Simulation summary

Task: estimate the r2SCAN result for AlRu (space group P-6m2, No. 187).
Answer: lowest optical phonon at the zone centre (negative if imaginary) 235.4 cm⁻¹, resistivity from phonons at 300 K (in the basal plane) 18.27 μΩ cm, resistivity from phonons at 300 K (along c) 1.516 μΩ cm, electron-phonon coupling constant λ 0.319 and electrons' mean free path at 300 K 18.49 nm
In experiments on AlRu (Pm-3m), the resistivity is 14.3 μΩ cm (polycrystal, 300 K, van der Pauw).

Task: estimate the PBE+D3(BJ) result for BN (space group F-43m) (-4.5% biaxial strain in the (001) plane).
Answer: lowest optical phonon at the zone centre (negative if imaginary) 1115 cm⁻¹

Q: What does PBEsol give for TiW4 (space group R-3m, No. 166)?
A: The lowest optical phonon at the zone centre (negative if imaginary) is 158.3 cm⁻¹, the resistivity from phonons at 300 K (in the basal plane) is 5.180 μΩ cm, the resistivity from phonons at 300 K (along c) is 7.202 μΩ cm, the electron-phonon coupling constant λ is 0.160 and the electrons' mean free path at 300 K is 22.00 nm.

Task: estimate the PBE result for WO3 (space group Pm-3m, No. 221) (uniaxial ε_[111] = +2.4%, ε_⊥ = 0).
Answer: lowest optical phonon at the zone centre (negative if imaginary) -339.2 cm⁻¹

Q: What does SevenNet-l3i5 (machine-learned potential) give for SnTi2PbSe6 (space group P4/mmm, No. 123)?
A: The lowest optical phonon at the zone centre (negative if imaginary) is -108.4 cm⁻¹.

Task: estimate the PBEsol result for MgGeO2 (space group R-3m, No. 166).
Answer: lowest optical phonon at the zone centre (negative if imaginary) -100.2 cm⁻¹

Q: What does LDA give for α-GeTe (space group R3m, No. 160)?
A: The lowest optical phonon at the zone centre (negative if imaginary) is 73.72 cm⁻¹.

Q: What does PET-OMAD-S (machine-learned potential) give for Ga2CuIr (space group P4/mmm, No. 123)?
A: The lowest optical phonon at the zone centre (negative if imaginary) is 96.43 cm⁻¹.

Q: What does PET-OMAD-S (machine-learned potential) give for AlGaAsSb (space group R3m, No. 160)?
A: The lowest optical phonon at the zone centre (negative if imaginary) is 52.69 cm⁻¹.

Q: What does PBEsol give for LiIS3 (space group P6_3, No. 173)?
A: The lowest optical phonon at the zone centre (negative if imaginary) is 19.74 cm⁻¹, the mean electronic relative permittivity is 5.172 and the long-wavelength refractive index (mean over directions) is 2.274.

Q: What does PBEsol give for cubic TiPbO3 (starting symmetry: Pmmm)?
A: The lowest optical phonon at the zone centre (negative if imaginary) is -149.7 cm⁻¹ and the mean electronic relative permittivity is 8.644.
Measurements on TiPbO3 (P4mm) find an electronic permittivity of 7 (300 K).

Task: estimate the PET-OMat-S (machine-learned potential) result for LiLaGeP2 (space group Pmmm).
Answer: lowest optical phonon at the zone centre (negative if imaginary) 91.28 cm⁻¹

Q: What does PBEsol give for AlAgRuNb (space group I-4m2, No. 119)?
A: The lowest optical phonon at the zone centre (negative if imaginary) is 112.2 cm⁻¹.

Task: estimate the PBEsol result for GaAlScN3 (space group P3m1, No. 156).
Answer: lowest optical phonon at the zone centre (negative if imaginary) 136.4 cm⁻¹, mean electronic relative permittivity 7.976 and long-wavelength refractive index (mean over directions) 2.824

Q: What does PET-OMat-S (machine-learned potential) give for AgNi (space group P-3m1)?
A: The lowest optical phonon at the zone centre (negative if imaginary) is 48.92 cm⁻¹.

Q: What does EAM (force field) give for hcp Ag (uniaxial ε_[1-100] = +3%, ε_⊥ = 0)?
A: The lowest optical phonon at the zone centre (negative if imaginary) is 73.91 cm⁻¹.

Task: estimate the PET-MAD-S 1.6 (machine-learned potential) result for AlYO3 (space group R-3c, No. 167) (ε_biax = +0.5% in the (0001) plane).
Answer: lowest optical phonon at the zone centre (negative if imaginary) 57.05 cm⁻¹

Q: What does PBEsol give for chalcopyrite NaPN2 (space group I-42d, No. 122)?
A: The lowest optical phonon at the zone centre (negative if imaginary) is 150.3 cm⁻¹, the mean lattice thermal conductivity at 300 K is 15.73 W/(m K), the lattice thermal conductivity across the c axis at 300 K is 16.53 W/(m K), the lattice thermal conductivity along the c axis at 300 K is 14.14 W/(m K) and the mean lattice thermal conductivity at 300 K with a single isotope of each element is 15.74 W/(m K).

Task: estimate the r2SCAN result for WHfN (space group P3m1, No. 156).
Answer: lowest optical phonon at the zone centre (negative if imaginary) 104.7 cm⁻¹

Task: estimate the r2SCAN result for ordered Ta0.5Nb0.5N (space group P-6m2, No. 187).
Answer: lowest optical phonon at the zone centre (negative if imaginary) 180.4 cm⁻¹

Q: What does SevenNet-l3i5 (machine-learned potential) give for Ta2NbC3 (space group C2/m)?
A: The lowest optical phonon at the zone centre (negative if imaginary) is 62.86 cm⁻¹.

Task: estimate the r2SCAN result for AgIrMoW (space group Pmm2, No. 25).
Answer: lowest optical phonon at the zone centre (negative if imaginary) 95.09 cm⁻¹

Task: estimate the PBEsol result for rock-salt NbC (under biaxial strain of +1.6% in the (111) plane, other dimensions fixed).
Answer: lowest optical phonon at the zone centre (negative if imaginary) 506.0 cm⁻¹

Q: What does PBEsol give for hexagonal NiSe (space group P63/mmc)?
A: The lowest optical phonon at the zone centre (negative if imaginary) is 97.08 cm⁻¹.

Task: estimate the PBEsol result for delafossite CuGaO2 (space group R-3m) (+1% biaxial strain in the (0001) plane).
Answer: lowest optical phonon at the zone centre (negative if imaginary) 131.5 cm⁻¹, mean lattice thermal conductivity at 300 K 24.69 W/(m K), lattice thermal conductivity across the c axis at 300 K 18.36 W/(m K) and mean lattice thermal conductivity at 300 K with a single isotope of each element 25.13 W/(m K)

Task: estimate the PET-MAD-S 1.6 (machine-learned potential) result for RuZr2B (space group P6_3/mmc, No. 194).
Answer: lowest optical phonon at the zone centre (negative if imaginary) 67.77 cm⁻¹

Task: estimate the PBEsol result for cubic perovskite RbMgF3 (space group Pm-3m).
Answer: lowest optical phonon at the zone centre (negative if imaginary) 144.5 cm⁻¹, mean lattice thermal conductivity at 300 K 4.954 W/(m K) and mean lattice thermal conductivity at 300 K with a single isotope of each element 5.001 W/(m K)

Task: estimate the PET-MAD-S 1.6 (machine-learned potential) result for InScYN3 (space group I4mm, No. 107).
Answer: lowest optical phonon at the zone centre (negative if imaginary) 121.0 cm⁻¹

Q: What does PBEsol give for cubic CdF2 (ε_biax = +1.5% in the (001) plane)?
A: The lowest optical phonon at the zone centre (negative if imaginary) is 202.2 cm⁻¹.

Q: What does PBEsol give for Al3AsSb2 (space group P3m1, No. 156) ([0001] axis strained uniaxially by +1.5%)?
A: The lowest optical phonon at the zone centre (negative if imaginary) is 45.74 cm⁻¹, the mean lattice thermal conductivity at 300 K is 27.81 W/(m K), the lattice thermal conductivity across the c axis at 300 K is 30.25 W/(m K), the lattice thermal conductivity along the c axis at 300 K is 22.94 W/(m K) and the mean lattice thermal conductivity at 300 K with a single isotope of each element is 28.25 W/(m K).

Q: What does PBEsol give for ZrMo2CN2 (space group P3m1, No. 156)?
A: The lowest optical phonon at the zone centre (negative if imaginary) is 103.2 cm⁻¹.

Q: What does SevenNet-0 (machine-learned potential) give for HfTiCN (space group P4/mmm, No. 123)?
A: The lowest optical phonon at the zone centre (negative if imaginary) is 155.2 cm⁻¹.